DFT results

Crystal & Symmetry & System & Theory & Computed energy band gap [eV] & experiment \\
\hline
Nb2PdSe6 & C2/m & - & r2SCAN+rVV10 & 0.00 & - \\
triclinic MgBeGe$_{2}$AsP$_{3}$ & #1 & - & DD-RSH-CAM & 1.70 & - \\
rhombohedral KTl$_{2}$ScCl$_{6}$ & #148 & - & r2SCAN+rVV10 & 4.06 & - \\
Sr3Mo2N6 & Imm2 & - & DFT-HSE06 & 2.01 & - \\
CdZr2N & R-3m & on the lattice of MgZr2N & HISS & 0.00 & - \\
zinc-blende ZnSe & F-43m & - & DFT-HSE06 & 2.42 & band gap = 2.7 eV (bulk) \\
rhombohedral YCoH$_{6}$ & #166 & - & r2SCAN0 & 3.50 & - \\
monoclinic Ta$_{2}$Ni$_{7}$ & #12 & - & MGGAC & 0.00 & - \\
trigonal Zr$_{2}$S$_{2}$SeTe & #156 & - & SCAN & 0.00 & - \\
monoclinic Cs$_{2}$Pd(CO$_{3}$)$_{2}$ & #12 & - & DFT-HSE06 & 2.75 & - \\
orthorhombic Sc$_{4}$GeCl$_{6}$ & #55 & - & DFT-HSE06 & 0.00 & - \\
orthorhombic Cs$_{2}$PdIrO$_{4}$ & #38 & - & DFT-HSE06 & 2.57 & - \\
monoclinic silver tellurate (Ag$_{2}$TeO$_{4}$) & #12 & - & DFT-r2SCAN & 0.00 & - \\
rhombohedral Sr$_{2}$Cu$_{3}$Zn$_{8}$Al$_{6}$ & #166 & - & DFT-PBEsol & 0.00 & - \\
monoclinic BiInTeS$_{2}$ & #11 & - & DFT-HSE06 & 1.61 & - \\
Ca2HfZrAs4 & P2/m & - & DFT-r2SCAN & 0.00 & - \\
cuprite (copper(I) oxide) & - & +3% biaxial strain in the (110) plane & DFT-HSE06 & 1.89 & unstrained Cu2O (Pn-3m): band gap = 2.2 eV (0 K) \\
monoclinic chlorate of potash & - & - & PBE0 & 8.14 & band gap = 8.0 eV (reflection and photoemission yield spectra) \\
tetragonal Ga$_{4}$N$_{2}$PAs & #121 & - & DFT-PBEsol & 0.00 & - \\
monoclinic Li$_{2}$ZrSe$_{3}$ & #12 & - & evGW0@r2SCAN & 2.04 & - \\
rhombohedral Cu$_{3}$TaSe$_{3}$S & #160 & - & DFT-HSE06 & 2.51 & - \\
trigonal BaSr$_{2}$Ca$_{4}$ (11$\bar{2}$0) & #156 & 4.0 Å film & AM05 & 0.00 & - \\
hexagonal Mg$_{3}$ZnO$_{4}$ & #187 & - & r2SCAN-L & 2.69 & - \\
Co3Si & Pm-3m & +1.5% biaxial strain in the (111) plane, other dimensions held & TPSS & 0.00 & unstrained Co3Si (phase not stated): band gap = 0 eV (metallic, no gap) \\